Simulation summary

rhombohedral ZrSc2B6 (R-3m)
functional: PET-OMAD-S (machine-learned potential)
heat of formation: -1.0 eV atom⁻¹

LaCoO3 (C2/c)
functional: r²SCAN+U
heat of formation: -2.5 eV atom⁻¹
measured: LaCoO3 (R-3c): formation enthalpy -1232 kJ/mol, or -2.554 eV/atom (powder, 298.15 K, acid solution calorimetry)

TaRu2Al (P4/mmm)
functional: MACE-MPA-0 (machine-learned potential)
heat of formation: -0.7 eV atom⁻¹

triclinic HgPt2I6 (P-1)
functional: r²SCAN+rVV10
heat of formation: -0.2 eV atom⁻¹

tetragonal NaInSnTe4 (I-4)
functional: PBEsol
heat of formation: -0.3 eV atom⁻¹

LiCuSn (F-43m)
functional: r²SCAN
heat of formation: -0.1 eV atom⁻¹

orthorhombic Y12Ni2Cu2Zn3 (Immm)
functional: r²SCAN+rVV10
heat of formation: -0.2 eV atom⁻¹

tetragonal RbFeVO4 (I-4)
functional: r²SCAN+rVV10
heat of formation: -2.2 eV atom⁻¹

cubic ordered SrHf0.5Ti0.5O3 (Fm-3m)
functional: r²SCANh
heat of formation: -3.6 eV atom⁻¹

LiAgCl2 (P4/mmm)
functional: r²SCAN+rVV10
heat of formation: -1.4 eV atom⁻¹

hexagonal W2MoC3 (P-6m2)
functional: PBEsol
heat of formation: -0.2 eV atom⁻¹

hexagonal BaCoO3
functional: r²SCAN+U
heat of formation: -2.0 eV atom⁻¹

CaAlB3O7 (Cmme)
functional: r²SCAN
heat of formation: -3.0 eV atom⁻¹

triclinic Li5V3Te7O30 (P1)
functional: r²SCAN+U
heat of formation: -1.6 eV atom⁻¹

ZnSiAs2 (R3m)
functional: r²SCAN
heat of formation: -0.2 eV atom⁻¹
measured: ZnSiAs2 (I-42d): formation enthalpy -92.9 kJ/mol

rhombohedral KLaO2 (R-3m)
functional: LDA
heat of formation: -2.9 eV atom⁻¹

orthorhombic GaOCl (Pmmn)
functional: r²SCAN+rVV10
heat of formation: -1.8 eV atom⁻¹

hexagonal CuTa2PS2 (P6_3mc)
functional: r²SCAN
heat of formation: -0.9 eV atom⁻¹

cubic Nb3In (Pm-3n)
functional: PET-OMAD-S (machine-learned potential)
heat of formation: 0.0 eV atom⁻¹

tetragonal HfTaNb2C4 (I-4m2)
functional: PET-OMAD-S (machine-learned potential)
heat of formation: -0.8 eV atom⁻¹

triclinic KBa4Nb3S12 (P-1)
functional: r²SCAN+rVV10
heat of formation: -1.7 eV atom⁻¹

tetragonal TiGa3 (P4/mmm)
functional: PBE
heat of formation: -0.2 eV atom⁻¹

VO(PO4)·H2O (P21)
functional: r²SCAN+D4
heat of formation: -2.0 eV atom⁻¹
measured: VOPO4(H2O) (phase not stated): formation enthalpy -1954.3 kJ/mol (298 K)

monoclinic CaThTa2O8 (C2)
functional: r²SCAN
heat of formation: -3.5 eV atom⁻¹